Calculated properties

NaLi2Mg2SbO6 (C2/m) / DFT (r2SCAN) / theoretical band gap 4.5 eV
ZnHg2CdTe4 (I-4, #82), under biaxial strain of +1.6% in the (001) plane / DFT (r2SCAN) (remark: doubtful: two programs disagree under PBEsol) / theoretical band gap 0.3 eV
CeSrAs2 (P63/mmc, #194) / hybrid DFT (HSE06) / theoretical band gap 1.1 eV
AuRbS (Cmcm, #63) / hybrid DFT (HSE06) / theoretical band gap 2.9 eV
InCd2Cs3Br8 (P-3m1, #164) / r2SCAN+rVV10 / theoretical band gap 2.3 eV
Sc2Te2Se (Fdd2, #43) / r2SCAN+rVV10 / theoretical band gap 0.3 eV
Cu2BaO4 (I41/a, #88) / GW (G0W0@r2SCAN) / theoretical band gap 1.9 eV
K3ClBr2 (P-3m1, #164) / hybrid DFT (HSE06) / theoretical band gap 5.6 eV
PaCs3Te4 (Cmmm, #65) / hybrid DFT (HSE06) / theoretical band gap 1.5 eV
alpha-In2CdSe4 / DD-r2SCANH / theoretical band gap 2.1 eV; vs lab value: band gap 1.55 eV (photocurrent spectral response in a photoelectrochemical cell)
RuPdMgGe2 (I-4m2, #119) / OFR2 / theoretical band gap 0.0 eV
Sc4SeS5 (C2/m) / hybrid DFT (HSE06) / theoretical band gap 1.0 eV